Simulation summary

r²SCANh run on CdGeI4 (C2/m), at 2 GPa finished: computed band gap = 2.6 eV
DFT-r2SCAN run on Y3Mg2Sn (P-3m1) finished: volume = 27 Å³/atom
DFT-HSE06 run on tetradymite-type Sb2Te2Se, (0001) face, Te-terminated, with Sb beneath, from the bulk band edges finished: surface electron affinity = 4.4 eV
DFT-r2SCAN run on cubic cesium perchlorate (remark: signs depend on the cell's orientation) finished: electrons' part of the Pockels coefficient (r41) = 0.30 pm/V
DFT-r2SCAN run on Na2CoO3 (Cmc2_1) finished: density = 3.03 g/cm³, energy above competing phases = 20 meV/atom, cohesive energy = 4.02 eV/atom
PET-MAD-S 1.6 (machine-learned potential) run on Zr4TlCdC2 (P-6m2) finished: lowest optical phonon at the zone centre (negative if imaginary) = 41.67 cm⁻¹
DFT-r2SCAN run on Sc3NiGa3Sn2 (P-62m) finished: electrons per atom (filled shells, Ga 4p) = 2.4, band centre from the Fermi level (filled shells, Ga 4p) = -3.82 eV, electrons per atom (filled shells, Sn 5s) = 1.3, band centre from the Fermi level (filled shells, Sn 5s) = -8.10 eV, electrons per atom (filled shells, Sn 5p) = 3.1, band centre from the Fermi level (filled shells, Sn 5p) = -3.08 eV
r²SCAN with HSE06 band edges run on barium metasilicate (R-3m), Si(i) defect, in the growth that favours it most (remark: further charges may be stable) finished: formation energy with Fermi level at valence band top (charge +4) = -5.36 eV, formation energy with Fermi level at valence band top (charge 0) = 6.05 eV
DFT-r2SCAN run on CoNbGe2 (P4/nmm), (100) face, 3.7 Å film finished: work function = 4.4 eV
DFT-r2SCAN run on Bi2Ga4O9 (Pbam) finished: shear modulus = 57.4 GPa, Young's modulus = 145 GPa, Poisson ratio = 0.27, density = 7.14 g/cm³, hydrostatic bulk modulus = 103 GPa, universal anisotropy index = 0.43; vs experiment: bulk modulus 102 GPa (synchrotron powder XRD in diamond anvil cell)
HSE06 + SOC run on Zn0.625Mg0.375S0.875Se0.125–zinc selenide heterointerface grown on ZnSe(001) finished: electron barrier from the first layer into the second = -0.252 eV, hole barrier from the first layer into the second = -0.720 eV, computed first layer's gap = 3.295 eV, computed second layer's gap = 2.323 eV
DFT-r2SCAN run on Mg3Rh2Ga3 (Cmcm) finished: mean Bader charge (Mg) = 1.56 e, mean Bader charge (Rh) = -1.69 e, mean Bader charge (Ga) = -0.43 e